PBEsol+U run on V2AgCuO6 (space group R3, #146) finished: atomic volume = 10.9 Å^3/atom
DFT (r2SCAN) run on GaCuPt2 (space group I4/mmm, #139) finished: atomic volume = 13.9 Å^3/atom
DFT (r2SCAN) run on MnAl2 (space group P4/mmm) (remark: doubtful) finished: atomic volume = 16.3 Å^3/atom
DFT (r2SCAN) run on TaMoMn4Al2 (space group P4/mmm) finished: atomic volume = 14.6 Å^3/atom
DFT (PBEsol) run on La3ScPt4 (space group P4/mmm) finished: atomic volume = 21.8 Å^3/atom
PET-MAD-S 1.6 (machine-learned potential) run on SrZn2InGa (space group I4mm) finished: atomic volume = 22.0 Å^3/atom
DFT (r2SCAN) run on In6RhCa2 (space group P-3m1, #164) finished: atomic volume = 24.5 Å^3/atom
r2SCAN+rVV10 run on ReAg6Cl12 (space group R-3, #148) finished: atomic volume = 22.9 Å^3/atom
DFT (r2SCAN) run on Ni2Pt3Ag (space group P4/mmm) finished: atomic volume = 14.2 Å^3/atom
rev-vdW-DF2 run on GaLiNa2F6 (space group Fm-3m, #225) finished: atomic volume = 11.7 Å^3/atom
r2SCAN+U+rVV10 run on TiSbCO5 (space group C2/m) finished: atomic volume = 15.8 Å^3/atom
hybrid DFT (HSE06) run on Zn2Mo3O8 (space group P63mc) finished: atomic volume = 10.9 Å^3/atom [measured: volume 11.03 Å³/atom (293 K, diffraction)]
HSE06+D3 run on BaSiSb2 (space group I-42d, #122) finished: atomic volume = 31.1 Å^3/atom
DFT (r2SCAN) run on HfCuSn (space group P63mc) finished: atomic volume = 18.4 Å^3/atom
vdW-DF2 run on PbCdSe2 (space group R3m) finished: atomic volume = 37.3 Å^3/atom
r2SCAN+U run on Ti16Fe12Ca3GeO48 (space group Cm, #8) finished: atomic volume = 10.5 Å^3/atom
vdW-DF3-opt2 run on Ta3Se2 (space group I4/mmm) finished: atomic volume = 19.3 Å^3/atom
MACE-MPA-0 (machine-learned potential) run on TaLaMg2O6 (space group C2/m, #12) finished: atomic volume = 13.9 Å^3/atom
MACE-MPA-0 (machine-learned potential) run on Mo8Nb (space group I4/mmm, #139), (001)-plane biaxial strain: -1% finished: atomic volume = 15.8 Å^3/atom
DFT (r2SCAN) run on In8As (space group I4/mmm, #139) finished: atomic volume = 25.9 Å^3/atom
SG4 run on Al5Cu6Ta (space group Cmmm, #65) finished: atomic volume = 13.4 Å^3/atom
HSE06+D3(BJ) run on BiAuOSe (space group P4/nmm, #129) finished: atomic volume = 17.9 Å^3/atom
DFT (r2SCAN) run on InZr2C MAX phase finished: atomic volume = 18.4 Å^3/atom
DFT (r2SCAN) run on Cu2TiP (space group I41/amd, #141) finished: atomic volume = 12.7 Å^3/atom